{"compound": "MgZnHfO4", "space_group": "P4122, tetragonal", "method": "a hybrid's calculation of manganese's light (HSE06 ΔSCF on r2SCAN+U's structure, scaled to measurement)", "Mn²⁺ photoluminescence (PL) energy [eV]": 2.44}
{"compound": "MgAl2Se2S2", "space_group": "R-3m, rhombohedral", "method": "a hybrid's calculation of manganese's light (HSE06 ΔSCF on r2SCAN+U's structure, scaled to measurement)", "Mn²⁺ photoluminescence (PL) energy [eV]": 1.475}